DFT results

At the GGA-PBEsol level, Mg2PbSiAs4 in I-4 shows an enthalpy of formation of -0.2 eV per atom.
At the r²SCAN level, AuSiAs in C2 shows a n for E ∥ (θ = 55° from z, φ = 0° from x) of 3.544, a refractive index for polarisation parallel to the b-axis of 4.727 and a n for E ∥ (θ = 35° from z, φ = 180° from x) of 4.743.
According to r²SCAN + spin-orbit coupling, VNi14Pt in P4/mmm has a net spin magnetization of 0.46 T.
At the r²SCAN level, ScGa in Pm-3m shows a V/N of 19 Å^3/atom. When ScGa (Cmcm) is measured, the volume is 19.98 Å³/atom (diffraction).
At the DFT-LDA level, HfZr3Se12 in Cm (remark: doubtful: it includes the strain energy of another functional's geometry) shows an enthalpy of formation of -1.1 eV per atom.
According to PBEsol+D3, MgSnN2 in Cm (remark: doubtful) has a harmonic mean of the directional hole effective masses of 1.423 m_e.
According to AM05, BeZn3Se2Te2 in Pmm2 has an electron effective mass of 0.13 m_e.
According to DD-RSH-CAM, aluminium vanadate (AlVO4) in F-43m (-2% isotropic strain within the (001) plane) has a calculated direct gap Eg,dir of 8.489 eV.
At the r²SCAN level, the 99Ru Mössbauer spectrum of La2Co3RuAs4 in P-4m2 shows a Ru IS vs. Ru metal of -0.52 mm/s, a ruthenium nuclear quadrupole coupling e²Qq of -0.21 mm/s, an EFG Vzz (Ru) of -2.65 ×10²¹ V/m² and a ηQ(Ru) of 0.03.
At the r²SCAN level, a (0 0 1) slab of Sn4(C2O4)(PO4)2 in P21/c (top layer half a plane of Sn, then O) shows an averaged surface energy E_surf of 0.36 J/m^2 and a mean tensile surface stress τ (in-plane average) of 0.3 N/m.
At the r²SCAN level, Mn6AlGe in P4/mmm shows a per-atom electron population of the occupied Mn(3d) states of 5.7, a Mn 3d-band center vs. EF (occupied states) of -2.82 eV, a per-atom electron population of the occupied Al(3p) states of 2.7, an Al 3p-band center vs. EF (occupied states) of -3.49 eV, a per-atom electron population of the occupied Ge(4s) states of 1.5 and a Ge 4s-band center vs. EF (occupied states) of -9.40 eV.
At the r²SCAN level, a (20-23) slab of V2OsC in P63/mmc shows a surface formation energy of 3.0 J/m^2.